Simulation summary

IrCoNiCu [Pmm2]; PET-OMat-S (machine-learned potential); lowest q = 0 optical phonon frequency ν_opt (minus sign if imaginary) 117.2 cm-1
rhombohedral K3Cu3P2 [#166]; r2SCAN+rVV10; theoretical density 3.40 g/cm^3; energy above the convex hull of competing phases -40 meV/atom; energy of cohesion 3.18 eV/atom
tetragonal CsAlS2 [#93]; GGA-PBE; theoretical density 2.99 g/cm^3; energy above the convex hull of competing phases 57 meV/atom; energy of cohesion 3.86 eV/atom
monoclinic Na2BeCl4 [#7]; r²SCAN; magnetic moment 0.0 μB per atom
trigonal InAlP2 [#156]; PET-OMAD-S (machine-learned potential); volume per atom 23 Å3/atom
tetragonal Pd4Zn3I [#139]; r2SCAN+rVV10; current spin polarisation (positive for majority spin) 0.0 %; square root of the Fermi-surface average of v_F² 4.67 10⁵ m/s; ωp,min over all directions 1.57 eV; ρλ product 23.4 10⁻¹⁶ Ω m²; minimum ρλ over the transport axes 16.9 10⁻¹⁶ Ω m²; highest ρλ among the transport axes 96.4 10⁻¹⁶ Ω m²
Ag2MgGeTe4 [I-4]; r2SCAN+rVV10, averaged at 300 K; avg. mh* 0.55 m0
ZnSe; B3PW91; calculated direct gap Eg,dir 2.558 eV [measured: band gap 2.82 eV (zincblende, 0 K)]
BaSi [Cmcm], on the lattice of SrSi; r²SCAN (remark: doubtful); electronic DOS in a window of about ±0.2 eV centered on the Fermi energy 0.138 states/eV per atom
orthorhombic FeTe2, element: Te; r2SCAN+rVV10, harmonic; softest optical mode frequency at the Γ point (r2SCAN, negative for an unstable mode) 117 cm-1; highest Γ-point phonon frequency without LO-TO splitting (r2SCAN) 276 cm-1; lowest r2SCAN vibrational frequency among modes that double the unit cell (negative for an imaginary mode) 71 cm-1; r2SCAN imaginary soft-mode frequency (most negative value, 0 if none) 0 cm-1; r²SCAN maximum phonon frequency ω_max 314 cm-1; average phonon frequency (r2SCAN) 180 cm-1
layered LiCoO2 [#166]; GGA-PBE; volume per atom 8 Å3/atom [measured: volume 8.06 Å³/atom (diffraction)]
tetragonal Ba3Ca2Cl9 [#119]; r2SCAN+rVV10; magnetic moment 0.1 μB per atom